We ran DFT-r2SCAN on LaCrO4F in C2/m and found that its volume per atom is 17.2 Å³/atom.
When melt-quenched amorphous silicon-tellurium-selenium (33 at.% Si, 10 at.% Te and 57 at.% Se) is calculated with r2SCAN with HSE06's shift (remark: a learned potential made the glass; this method failed a lab check: Tauc gap, between like materials), the computed optical gap E_opt from Tauc extrapolation is 2.272 eV.
When α-tungsten monoboride in I41/amd ((110) plane strained biaxially by +1%) is calculated with DFT (LDA), the computed VBM–CBM gap is 0.00 eV. In experiments on unstrained WB (I41/amd), the band gap is 0 eV (a metal, no gap).
We ran DFT-PBEsol on the (100) face of YSc2N3 in P21/m (t_film = 16.9 Å) and found that its surface energy γ is 2.95 J/m².
We ran r2SCAN+rVV10 on WTeSe in C2/m and found that its interband ε_2 at 3 eV is 11 and its interband ε_2 at 5 eV is 12.
We ran DFT-r2SCAN on a random alloy of Ni0.75Pt0.25Si in Pnma and found that its mixing enthalpy is 9.4 meV per atom, its alloy interaction parameter is 0.100 eV per shared site, its ρ_calc is 7.87 g/cm3 and its V/V_Vegard − 1 is 0.8 %.
When holes in BaSr4O5 in C2/m is calculated with r2SCAN with spin–orbit coupling, the Seebeck coefficient S at T = 600 K and doping concentration 1e+18 cm⁻³ is 821 μV/K, the Seebeck coefficient S at T = 600 K and doping concentration 1e+19 cm⁻³ is 623 μV/K, the Seebeck coefficient S at T = 600 K and doping concentration 1e+20 cm⁻³ is 425 μV/K and the Seebeck coefficient S at T = 600 K and doping concentration 1e+21 cm⁻³ is 234 μV/K.
When α-antimony tetroxide is calculated with DFT-r2SCAN, the enthalpy of formation is -1.50 eV per atom. Experimentally, SbO2 (Pna21) has a formation enthalpy of -214 kcal/mol for Sb2O4, or -1.55 eV/atom (orthorhombic, 298 K).
We ran DFT-r2SCAN on La6Ir3O in Cmc21 and found that its volume per atom is 28.3 Å³/atom.
When TiPd4 in I4/m is calculated with DFT-r2SCAN, the worst-axis ρ_0λ is 16.1 ×10⁻¹⁶ Ω m².
We ran DFT-r2SCAN on the (101) face of RbHg2 in Imma (2 Hg termination above Rb) and found that its work function Φ is 3.12 eV.
We ran DFT-r2SCAN on Rb2NiCo2S4 in Fmmm and found that its spacing between the uppermost valence band and the next one of like spin is 0.17 eV.
When Fe6Si2B in P-62m is calculated with DFT-r2SCAN, the highest phonon frequency ω_max is 616 cm-1, the mean vibrational frequency is 277 cm-1, the Debye temp. (from avg. phonon frequency) is 532 K, the widest gap in the phonon density of states is 126 cm-1, the zero-point energy (ZPE) is 51.5 meV per atom and the c_v at 298 K is 0.474 kJ/(kg K).
We ran DFT-PBEsol on MoP2 (molybdenum diphosphide) in Cmc21 ((100) plane strained biaxially by +2%) and found that its minimum optical phonon frequency ω_min at the Γ point (imaginary modes negative) is 208.1 cm-1.
We ran r2SCAN-L on K2SCl4Br2 in I4/m and found that its volume per atom is 26.9 Å³/atom.
We ran r2SCAN+rVV10 on Mg4Se3S in R3m and found that its c_v at 298 K is 0.494 kJ/(kg K).
We ran DFT-r2SCAN on Pt2InSn in Pmmn and found that its shear modulus G is 40.5 GPa, its Young's modulus E is 111 GPa, its ν is 0.37, its ρ_calc is 12.8 g/cm3, its bulk modulus B is 136 GPa and its universal anisotropy index A^U is 3.0.
When ScHfAl in P63/mmc is calculated with DFT-r2SCAN, the reflectance at a wavelength of 450 nm is 42 %, the reflectance at a wavelength of 550 nm is 44 %, the reflectance at a wavelength of 633 nm is 46 % and the reflectance at a wavelength of 650 nm is 48 %.
We ran DFT-r2SCAN on IrGa in P21/c and found that its volume per atom is 14.2 Å³/atom. Measurements on IrGa (Pm-3m) find a volume of 13.55 Å³/atom (diffraction).
When Ba3CaSn2O6 in P-3m1 is calculated with r2SCAN shifted to the HSE06 gap, the static refractive index n(0) is 2.12, the high-frequency dielectric constant is 4.50, the optical constant n at 589 nm is 2.26, the Δn(λ → ∞) is 0.085, the birefringence Δn at 589 nm is 0.189 and the Abbe number is 7.7.
We ran DD-r2SCANH on Sr2GeO4 (strontium orthogermanate) in P21/m and found that its computed lowest direct band-gap energy E_dir is 7.174 eV.
When HfSn3S6Se2 in R-3m is calculated with DFT-r2SCAN, the ρ_calc is 4.983 g/cm3, the avg. NN distance r_NN is 2.597 angstrom, the lattice constant a is 7.538 angstrom, the unit-cell parameter c is 17.98 angstrom and the mean Hf-site bond distance (CN = 6) is 2.572 angstrom.
We ran DFT-r2SCAN on VRhPt4 in Cmc21 and found that its electronic density of states at the Fermi level N(E_F) is 0.79 per eV per atom.
When Ni8In2Sb in C2/m is calculated with DFT-r2SCAN, the computed VBM–CBM gap is 0.00 eV.